Computed values

Q: What does r2SCAN give for LiY₂MgSn₂Bi₂ (space group P4̄m2)?
A: The crystal density is 6.87 g cm⁻³, the E_compound − E_competing phases is 61 meV per atom, the cohesive energy is 3.49 eV atom⁻¹ and the N(E_F) is 0.21 per eV per atom.

Task: estimate the r2SCAN+rVV10 result for Y₆InAs₂Te₃ (space group C2/m).
Answer: 450 nm reflectance 31 %, 550 nm reflectance 28 %, 633 nm reflectance 29 % and 650 nm reflectance 29 %

Task: estimate the r2SCAN+rVV10 result for C₈H₁₄N₄OS (space group P1̄).
Answer: CBM effective mass 13.00 m₀

Q: What does r2SCAN give for ordered SrZn₂Ge₁.₅Si₀.₅ (space group P4̄m2)?
A: The bulk modulus B is 67 GPa.

Q: What does r2SCAN give for perovskite BaSnO₃?
A: The E(VB) − E(VB−1) is 0.00 eV.

Task: estimate the HSE06 result for a (100)-oriented surface of InAl₂Sb₃ (space group C2) (thickness t = 20.0 Å).
Answer: average nearest-neighbor distance 2.688 Å, vertical distance between the film's topmost and bottommost nuclei 18.28 Å and smallest interatomic separation 2.632 Å

Q: What does r2SCAN give for a (100)-oriented surface of W₂MoCoB₃ (space group Cmcm) (W₂MoCoB₃ termination above W₂MoCoB₃)?
A: The γ_surf is 4.22 J m⁻².

Q: What does r2SCAN give for KBe₂B₃O₇ (space group C2/c)?
A: The strongest infrared line wavenumber is 1187 cm-1, the highest infrared intensity among the vibrational modes is 2016 km/mol, the summed IR intensity ΣI_IR is 10681 km/mol and the largest ω_LO among the polar modes is 1528 cm-1.

Q: What does r2SCAN give for Sr2PtAuN (space group P4/mmm)?
A: The computed band gap is 0.00 eV.

Task: estimate the r2SCAN result for La₂Zn₃Al₅ (space group P4̄m2).
Answer: G-modulus 49.8 GPa, elastic modulus (E) 123 GPa, Poisson's ratio σ 0.23, crystal density 5.01 g cm⁻³, inverse volume compressibility 76.7 GPa and A^U 0.36

Task: estimate the r2SCAN result for Sc₃TaN₄ (space group Cmmm).
Answer: distance between the nearest tantalum and nitrogen atoms 2.17 Å and distance between the nearest scandium and nitrogen atoms 2.22 Å

Task: estimate the r2SCAN result for Ti2PdC (space group R-3m).
Answer: electronic density of states at the Fermi level N(E_F) 0.67 per eV per atom

Task: estimate the r2SCAN result for Pd₂Ag₅Au₄ (space group P2/m).
Answer: Drude plasma energy ħΩ_p 5.92 eV, Fermi velocity v_F (rms) 8.89 ×10⁵ m/s, ρ_0λ product 12.8 ×10⁻¹⁶ Ω m², lowest Drude plasma frequency 4.40 eV, ω_p,max 7.69 eV and electrical resistivity times electron mean free path (ρ·λ) for transport along the best axis 7.49 ×10⁻¹⁶ Ω m²

Q: What does r2SCAN give for ScPdAuSn (space group F4̄3m) (remark: elastically unstable)?
A: The crystal density is 10.5 g cm⁻³.

Task: estimate the r2SCAN+rVV10 result for C₁₆H₁₄IN₃O₂ (space group P1).
Answer: K/G 2.84, longitudinal acoustic velocity 3.25 km/s, shear-wave speed c_s 1.59 km/s, average sound velocity 1.79 km/s, Θ_D 245 K and amorphous limit of the lattice thermal conductivity 0.76 W m⁻¹ K⁻¹

Task: estimate the r2SCAN result for La₈ScMg₂ (space group C2/m).
Answer: La 5d contribution to N(E_F) in states per eV per La atom 1.21, La 4f contribution to N(E_F) in states per eV per La atom 0.12 and Sc 3d contribution to N(E_F) in states per eV per Sc atom 0.97

Task: estimate the MACE-MPA-0 (machine-learned potential) result for NbRuCoAl (space group F-43m).
Answer: formation energy from the elements -0.48 eV atom⁻¹

Q: What does r2SCAN with HSE06 band edges give for a film of dinickel boride on c-BN(110) (remark: this method failed its lab check)?
A: The n-type Schottky barrier is 2.71 eV and the p-type Schottky barrier is 3.07 eV.

Q: What does HSE06 give for wurtzite-stannite Cu₂CdSiS₄?
A: The crystal density is 4.22 g cm⁻³ and the E_compound − E_competing phases is -31 meV per atom.
Measurements on Cu2CdSiS4 (Pmn21) find a density of 4.258 g/cm³ (wurtz-stannite, 300 K, X-ray).

Q: What does r2SCAN give for Fr₂Te₅ (space group C2/m)?
A: The bandgap (r2SCAN, SOC not included) is 0.79 eV.

Q: What does r2SCAN+rVV10 shifted to the HSE06 gap give for Ba₃Ta₂S₈ (space group R3̄m)?
A: The direct absorption edge (α = 1 μm⁻¹) is 3.37 eV, the computed excess of the optical onset over the energy gap is 0.27 eV, the direct absorption edge (α = 10 μm⁻¹) is 3.50 eV, the direct absorption coefficient at 589 nm is 0.00 per μm and the photovoltaic efficiency limit of a 0.5 μm film from direct optical transitions is 1.7 %.

Q: What does r2SCAN+SOC give for InI (space group Cmcm)?
A: The undoped electrical conductivity over relaxation time along the a axis at 600 K is 3.1e-05 ×10¹⁸ per Ω m s, the undoped electrical conductivity over relaxation time along the a axis at 900 K is 0.0031 ×10¹⁸ per Ω m s, the σ_b/τ (undoped, 600 K) is 1.5e-05 ×10¹⁸ per Ω m s, the σ_b/τ (undoped, 900 K) is 0.0016 ×10¹⁸ per Ω m s, the relaxation-time-normalized electrical conductivity of the undoped crystal parallel to the c axis at 600 K is 6.4e-05 ×10¹⁸ per Ω m s and the relaxation-time-normalized electrical conductivity of the undoped crystal parallel to the c axis at 900 K is 0.0062 ×10¹⁸ per Ω m s.

Q: What does r2SCAN+U give for RbMnPuCl₆ (space group P3̄1c)?
A: The abs(C_Q) for Mn is 1.85 MHz, the highest NQR transition frequency for Mn is 0.509 MHz, the principal EFG component V_zz at the Cl site is -4.92 ×10²¹ V/m², the asymmetry parameter η of the Cl EFG tensor is 0.50, the abs(C_Q) for Cl is 9.72 MHz and the highest NQR transition frequency for Cl is 5.06 MHz.

Q: What does HSE06 give for N(Se) in ordered CdTe₀.₅Se₀.₅ (space group I4̄2d)?
A: The trap level E_t − E_v (0/−) is 0.05 eV and the trap depth E_c − E_t (0/−) is 1.42 eV.

Task: estimate the r2SCAN result for a (110)-oriented surface of L12 Ni₃Ge (a half layer of NiGe termination above 2 Ni).
Answer: electron work function 4.69 eV

Task: estimate the r2SCAN result for HfZn3 (space group P63/mmc).
Answer: crystal density 9.94 g cm⁻³, E_compound − E_competing phases 8 meV per atom, cohesive energy 2.93 eV atom⁻¹ and N(E_F) 0.45 per eV per atom

Q: What does r2SCAN give for La₂CuInSe₅ (space group Cmc2₁)?
A: The G-modulus is 30.1 GPa, the elastic modulus (E) is 79.1 GPa, the Poisson's ratio σ is 0.31, the crystal density is 6.42 g cm⁻³, the inverse volume compressibility is 69.9 GPa and the A^U is 0.12.

Q: What does r2SCAN give for La₄YSc₃Se₈ (space group R3̄m)?
A: The formation energy from the elements is -2.03 eV atom⁻¹.

Task: estimate the r2SCAN result for Li₄PdGeO₆ (space group C2).
Answer: distance between the nearest germanium and oxygen atoms 1.90 Å, distance between the nearest palladium and oxygen atoms 2.00 Å and distance between the nearest lithium and oxygen atoms 2.04 Å

Q: What does r2SCAN shifted to the HSE06 gap give for FrMgGaF₆ (space group Imma)?
A: The a-axis refractive index at 589 nm is 1.49, the refractive index along the b axis at 589 nm is 1.48 and the refractive index n in the crystallographic c direction at λ = 589 nm is 1.49.

Q: What does r2SCANh give for CdZnSiSe4 (space group P222)?
A: The cell volume per atom is 25.4 Å3/atom.

Task: estimate the LAK result for Ta₄AlC₃ (space group P6₃/mmc).
Answer: shear modulus (isotropic average) 157 GPa, polycrystalline Young's modulus E 390 GPa, isotropic Poisson's ratio 0.239, C11 485 GPa, C12 141 GPa and C13 136 GPa
When it is measured, the shear modulus is 132 GPa, the Young's modulus is 324 GPa and the Poisson's ratio is 0.23 (β).